DFT results

- O1 Ti6 in P-31m, No. 162, +2.4% [0001] uniaxial strain: GFN1-xTB (tight binding) lowest zone-center optical phonon frequency (negative if imaginary) 152.2 cm-1
- glassy Sn0.53In0.35Zn0.12O1.705: r2SCAN+rVV10 (remark: a learned potential made the glass) isochoric specific heat capacity from harmonic phonons at 500 K 0.439 kJ/(kg K), isochoric specific heat capacity from harmonic phonons at 600 K 0.453 kJ/(kg K)
- Mo1 Nb2 Te6 in C2/m, No. 12: r2SCAN+rVV10 mean atomic volume 26.9 A^3/atom
- Fe1 Mn2 Mo1 O6 in R3, No. 146: r2SCAN meta-GGA (remark: doubtful: the run may have ended in a false, metastable or unconverged electronic or spin state) largest atomic spin magnetic moment 4.221 μ_B; vs experiment: ordered moment 3.8 μB (for Mn, 10 K, powder neutron diffraction)
- Mn1 Ni1 O6 Te1 in P42nm, No. 102: r2SCAN+U and HSE06 optical dielectric constant 6.10, ionic dielectric constant 7.43, optical refractive index 2.47, double refraction 0.163, below-bandgap Fresnel reflectance 0.179, electronic part of the polarisability (α_el) 13.9 Å³ per formula unit
- Br6 Pu1 Ti1 in C2/m, No. 12: r2SCAN+U+rVV10 VB effective density of states at room temperature 1.5e+21 cm⁻³, energy separation to the next valence band of the same spin 0.15 eV, separation of the valence-band edges of the two spin channels 1.43 eV
- Au2 Cs2 Te4 Ti1 in C222, No. 21: r2SCAN+rVV10 magnitude of the Ti quadrupole coupling constant 5.65 MHz, highest-frequency Ti NQR line 1.21 MHz, zz component of the Te electric-field-gradient tensor in its principal axis system 22.0 ×10²¹ V/m², Te-site field-gradient asymmetry parameter 0.76
- RbBaPdTaO6 in F-43m, (110) surface: r2SCAN+rVV10 WF 5.84 eV
- ordered Na1.5Li0.5NpN3 in C2/m, No. 12: r2SCAN shifted to the HSE06 gap refractive index (589 nm, 10° from c) 2.40, 589 nm index of refraction with vibration direction approximately normal to (100) 3.21, refractive index n_b at 589 nm 3.57
- Fe1 Pd3 in R-3m, No. 166: r2SCAN meta-GGA slope of ln(magnetic moment) vs. ln(volume) 0.29, bulk modulus of elasticity 177 GPa; vs experiment: Fe1 Pd3 (atomically ordered cubic (Cu3Au type), Pm-3m): bulk modulus 183 GPa (high-pressure powder neutron diffraction)
- Cm2AuP2O in C2/m, No. 12: HSE06 hybrid DFT computed VBM–CBM gap 0.08 eV
- In1 N1 O1 Zn1 in Pca21, No. 29: strained cells' stresses (r2SCAN+rVV10) longitudinal elastic stiffness given to AMSET 202 GPa
- Np2 Pu1 Rb3 S6 in C2/m, No. 12: r2SCAN+rVV10 average electron effective mass 4.20 m_0
- Ce1 Hf7 O16 in P-1, No. 2: r2SCAN meta-GGA mass density 9.55 g/cc, E_compound − E_competing phases 33 meV per atom, cohesion energy 7.67 eV atom⁻¹
- Pd5GaTe in P4/mmm: r2SCAN meta-GGA average volume of palladium atoms by Bader partitioning 16.8 Å³, average volume of gallium atoms by Bader partitioning 12.1 Å³, average volume of tellurium atoms by Bader partitioning 21.3 Å³
- Al2 Te5 in C2/m, No. 12: rev-vdW-DF2 mean atomic volume 32.1 A^3/atom